Sr2Au (space group Fm-3m, cubic) was studied in DFT-LDA, where its lowest Γ-point phonon frequency excluding acoustic modes (imaginary reported as negative) equals 92.83 cm-1, its average linear CTE at 300 K equals 19.93 ×10⁻⁶ K⁻¹, its mean Gruneisen parameter ⟨γ⟩ (300 K) equals 1.511, its heat capacity Cp at 300 K equals 77.67 J/(mol K) and its 298.15 K entropy equals 154.14 J/(mol K).
When SiC (4H, P63mc) at ambient pressure is measured, the linear thermal expansion coefficient is 4 10⁻⁶/K, the linear thermal expansion coefficient is 4.2 10⁻⁶/K (in the basal plane), the linear thermal expansion coefficient is 4.68 10⁻⁶/K (along c) and the heat capacity is 28 J/(mol K). When SiC (phase not stated) at ambient pressure is measured, the Grüneisen parameter is 0.76 (300 K). 4H-SiC (space group P63mc) (at 7.5 GPa) was studied in PET-OMAD-S (machine-learned potential), where its lowest Γ-point phonon frequency excluding acoustic modes (imaginary reported as negative) equals 184.0 cm-1, its average linear CTE at 300 K equals 1.774 ×10⁻⁶ K⁻¹, its CTE perpendicular to c at 300 K equals 1.418 ×10⁻⁶ K⁻¹, its αc at 300 K equals 2.488 ×10⁻⁶ K⁻¹, its mean Gruneisen parameter ⟨γ⟩ (300 K) equals 0.588 and its heat capacity Cp at 300 K equals 26.54 J/(mol K).
Within PET-OMAD-S (machine-learned potential), VNO (space group P2_1/c, monoclinic) is found to have a lowest Γ-point phonon frequency excluding acoustic modes (imaginary reported as negative) of 181.3 cm-1, an average linear CTE at 300 K of 6.251 ×10⁻⁶ K⁻¹, a mean Gruneisen parameter ⟨γ⟩ (300 K) of 1.425, a heat capacity Cp at 300 K of 52.14 J/(mol K) and a 298.15 K entropy of 38.37 J/(mol K).
Experimentally, SiO2 (low quartz, P3121) at ambient pressure has a linear thermal expansion coefficient of 14 10⁻⁶/K (along c, 273 to 833 K). Experimentally, SiO2 (quartz, P3121) at ambient pressure has a linear thermal expansion coefficient of 13.2 10⁻⁶/K (293 to 573 K, mean linear), a linear thermal expansion coefficient of 14.6 10⁻⁶/K (in the basal plane, 273 to 373 K), a Grüneisen parameter of 0.667 (thermal Grüneisen parameter) and a heat capacity of 45 J/(mol K) (293 K, nominal value of certified reference material). Within DFT (PBEsol), α-quartz SiO2 (under 4.5 GPa pressure) is found to have a lowest Γ-point phonon frequency excluding acoustic modes (imaginary reported as negative) of 142.8 cm-1, an average linear CTE at 300 K of 7.269 ×10⁻⁶ K⁻¹, a CTE perpendicular to c at 300 K of 8.814 ×10⁻⁶ K⁻¹, an αc at 300 K of 4.180 ×10⁻⁶ K⁻¹, a mean Gruneisen parameter ⟨γ⟩ (300 K) of 0.560 and a heat capacity Cp at 300 K of 44.46 J/(mol K).
In the lab, MgS (Fm-3m) shows a heat capacity of 45.6 J/(mol K) (298.15 K, evaluated compilation). In the lab, MgS (cubic, Fm-3m) shows a linear thermal expansion coefficient of 14.6 10⁻⁶/K. In the lab, MgS (niningerite, Fm-3m) shows a standard entropy of 50.3 J/(mol K) (298.15 K). Within r2SCAN meta-GGA, MgS (space group Pmmn, orthorhombic) is found to have a lowest Γ-point phonon frequency excluding acoustic modes (imaginary reported as negative) of 60.42 cm-1, an average linear CTE at 300 K of 3.907 ×10⁻⁶ K⁻¹, a mean Gruneisen parameter ⟨γ⟩ (300 K) of 0.327, a heat capacity Cp at 300 K of 43.72 J/(mol K) and a 298.15 K entropy of 51.76 J/(mol K).
Within PET-OMAD-S (machine-learned potential), MgCdGe2P4 (space group I-4, tetragonal) is found to have a lowest Γ-point phonon frequency excluding acoustic modes (imaginary reported as negative) of 70.80 cm-1, an average linear CTE at 300 K of 4.654 ×10⁻⁶ K⁻¹, a mean Gruneisen parameter ⟨γ⟩ (300 K) of 0.582, a heat capacity Cp at 300 K of 177.04 J/(mol K) and a 298.15 K entropy of 226.64 J/(mol K).
Within DFT (PBEsol), InB2N2P (space group I-4m2) is found to have a lowest Γ-point phonon frequency excluding acoustic modes (imaginary reported as negative) of 158.0 cm-1, an average linear CTE at 300 K of 6.465 ×10⁻⁶ K⁻¹, a CTE perpendicular to c at 300 K of 9.431 ×10⁻⁶ K⁻¹, an αc at 300 K of 0.534 ×10⁻⁶ K⁻¹, a mean Gruneisen parameter ⟨γ⟩ (300 K) of 1.425 and a heat capacity Cp at 300 K of 98.82 J/(mol K).
Within r2SCAN meta-GGA, MgCu2In (space group Fm-3m, cubic) is found to have a lowest Γ-point phonon frequency excluding acoustic modes (imaginary reported as negative) of 112.1 cm-1, an average linear CTE at 300 K of 20.05 ×10⁻⁶ K⁻¹, a mean Gruneisen parameter ⟨γ⟩ (300 K) of 2.216, a heat capacity Cp at 300 K of 99.32 J/(mol K) and a 298.15 K entropy of 150.68 J/(mol K).